First-principles data

Formula  Symmetry  System  Theory  Result  experimental value
L10 AuCu  P4/mmm  +0.5% biaxial strain in the (001) plane  RPBE  calculated band gap 0.00 eV  -
rhombohedral ZnFe2GeO6  R3, #146  -  r²SCAN+U  largest atomic moment 3.94 μB; magnetisation 0.00 T; lead of parallel spins over the best other order -149 meV per magnetic atom  -
Ra2MnIF5  Immm  -  HSE  formation energy -3.24 eV per atom  -
cubic ScAuGe  F-43m, #216  -  PET-OMAD-S (machine-learned potential)  volume 19.8 Å³ per atom  ScAuGe (P63mc): volume 18.34 Å³/atom (diffraction)